DFT results

With r²SCAN+U, we obtain for ferrobustamite (FeCa₅Si₆O₁₈) an energy above the convex hull of 1 meV/atom and a mass density of 3.07 g/cm^3.
With r²SCAN+rVV10, we obtain for PbV₂O₆ (lead metavanadate) [C2/m, #12] an energy above the convex hull of 12 meV/atom, a cohesive energy of 5.67 eV atom⁻¹, a mass density of 5.45 g/cm^3 and a formation energy with SOC of -2.290 eV atom⁻¹. Experimentally, PbV2O6 (Pnma) has a density of 5.88 g/cm³. Experimentally, PbV2O6 (Pnma) has a formation enthalpy of -1842 kJ/mol (room-temperature solution calorimetry).
Calculations on AmLaCl₄ [C2/c, #15] with r²SCAN+rVV10 yield an energy above the convex hull of 18 meV/atom, a cohesive energy of 4.58 eV atom⁻¹, a mass density of 5.41 g/cm^3 and a formation energy with SOC of -2.518 eV atom⁻¹.
With r2SCAN meta-GGA, we obtain for CrCuBaS₃ [Cmcm, #63] an energy above the convex hull of 21 meV/atom, a cohesive energy of 4.36 eV atom⁻¹ and a mass density of 4.82 g/cm^3.